Computed values

According to PET-OMat-S (machine-learned potential), Mg$_{4}$ZnGa in I422, No. 97 has a V/N of 20 Å³/atom.
At the r²SCAN+D4, with HSE06's ε∞ level, CoNb$_{2}$O$_{6}$ in Pbcn, No. 60 shows a static dielectric constant κ of 24. In experiments on CoNb2O6 (Pbcn), the static permittivity is 18.4 (298 K, component 11, at 5-500 kHz).
At the r2SCAN level, Sc$_{2}$CrPd$_{9}$ in P4/mmm, No. 123 (remark: metallic, and in good metals electrons carry most of the heat) shows a Pugh's ratio B/G of 2.74, a longitudinal sound velocity v$_{L}$ of 4.91 km/s, a transverse sound velocity of 2.44 km/s, an average sound velocity of 2.73 km/s, a characteristic Debye temperature Θ of 327 K and a minimum lattice thermal conductivity of 0.88 W/m·K.
According to r2SCAN, Sc$_{5}$HfGa$_{6}$ in Immm, No. 71 has a resistivity × MFP, worst axis of 25.2 ×10⁻¹⁶ Ω m².
At the r²SCAN+rVV10 with HSE06 band edges level, the WSeS/MoSeTe vdW heterojunction (remark: this method failed a lab check: barrier for holes) shows a valence band lineup (bottom layer measured from the top layer) of 0.845 eV.
According to r2SCAN, Rb$_{3}$AuSi$_{4}$ in Pmmn, No. 59 has a F$_{vib}$ including zero-point energy at 50 K of 28 meV/atom, a F$_{vib}$ including zero-point energy at 100 K of 21 meV/atom, a F$_{vib}$ including zero-point energy at 200 K of -6 meV/atom, a F$_{vib}$ including zero-point energy at 298 K of -43 meV/atom, a F$_{vib}$ including zero-point energy at 600 K of -200 meV/atom and a F$_{vib}$ including zero-point energy at 1000 K of -467 meV/atom.
According to r2SCAN, CaMg$_{4}$Cu$_{2}$ in Cmmm, No. 65 has a V$_{zz}$(Ca) of 1.20 ×10²¹ V/m², an EFG asymmetry parameter η at the Ca site of 0.14, an abs(C$_{Q}$) for Ca of 1.19 MHz, a highest nuclear quadrupole resonance frequency of calcium of 0.254 MHz, a V$_{zz}$(Cu) of -1.90 ×10²¹ V/m² and an EFG asymmetry parameter η at the Cu site of 0.03.
At the HSE06 + SOC level, CuAuSe4 in P21/m shows a smallest principal value of intrinsic σ/τ at room temperature of 5.6e-05 ×10¹⁸ per Ω m s, a smallest principal value of intrinsic σ/τ at 600 K of 0.022 ×10¹⁸ per Ω m s and a smallest principal value of intrinsic σ/τ at 900 K of 0.21 ×10¹⁸ per Ω m s.
According to HSE06 + SOC, electrons in CdGa4As4Se in R3m has a thermopower at room temperature for a doping level of 1e+18 cm⁻³ of -157 μV K⁻¹ and a thermopower at room temperature for a doping level of 1e+19 cm⁻³ of -47 μV K⁻¹.
At the r²SCAN+U and HSE06 level, Mg$_{3}$FeSi$_{2}$O$_{8}$ in Pmc2$_{1}$, No. 26 shows a longitudinal e$_{max}$ of 0.13 C m⁻², a longitudinal piezoelectric d constant maximised over direction of 1.1 pC/N, a largest shear piezoelectric strain coefficient of 2.7 pC/N, a hydrostatic piezoelectric strain coefficient (magnitude) of 0.3 pC/N, a highest longitudinal piezoelectric coefficient g of 17.0 mV m/N and a max. coupling kt² of 0.1 %.
According to r2SCAN, ScHf$_{4}$Co$_{5}$ in P4/mmm, No. 123 has a bulk modulus B$_{0}$ of 141 GPa.
According to r2SCAN, YbAg2 in Imma has an ε$_{2}$^inter(0.5 eV) of 125, an ε$_{2}$^inter(0.75 eV) of 62, an ε$_{2}$^inter(1 eV) of 34, an ε$_{2}$^inter(1.25 eV) of 25, an ε$_{2}$^inter(1.5 eV) of 18 and an ε$_{2}$^inter(2 eV) of 15.
At the SevenNet-0 (machine-learned potential) level, Ta$_{2}$WRu in Fm$\bar{3}$m, No. 225 shows a lowest Γ-point phonon frequency excluding acoustic modes (imaginary reported as negative) of 71.86 cm^-1.
At the r²SCAN+U level, Co$_{2}$SiO$_{4}$ in Imma, No. 74 (remark: without LO-TO splitting) shows a highest optical phonon frequency at Γ of 914 cm^-1. In the lab, Co2SiO4 (Fd-3m) shows a highest zone-centre phonon of 838 cm⁻¹ (Raman).
According to r²SCAN shifted to the HSE06 gap, Cs$_{2}$ZrTe$_{3}$O$_{12}$ in R$\bar{3}$m, No. 166 has a direct optical absorption onset E$_{onset}$ at 1 μm⁻¹ of 4.22 eV, a calculated optical absorption onset relative to E$_{g}$ of 0.72 eV, a direct optical absorption onset E$_{onset}$ at 10 μm⁻¹ of 4.64 eV, a direct contribution to the absorption coefficient at 589 nm of 0.00 per μm and a limiting efficiency of a 0.5-micrometre-thick solar cell based on the direct absorption spectrum of 0.0 %.
According to r²SCAN+rVV10, AlTiSe3 in P21/m has a density of 4.50 g/cm^3, an E$_{compound}$ − E$_{competing}$ phases of 12 meV/atom, a cohesive energy E$_{c}$ of 4.53 eV/atom and a density of states at the Fermi level of 0.23 per eV per atom.